Calculated properties

- delafossite ScCuO2 [R-3m]: DFT-PBEsol calculated band gap E_g 2.16 eV [experiment: optical gap = 3.88 eV (3-layer polytype, powder, UV-vis absorption spectra)]
- CsNa₃TiO₄ [P1̄]: DFT-HSE06 calculated band gap E_g 5.13 eV
- Fr₂KSbI₆ [Fm3̄m]: DFT-HSE06 calculated band gap E_g 2.97 eV
- Re₂SeS₃ [Imm2]: DFT-HSE06 calculated band gap E_g 1.25 eV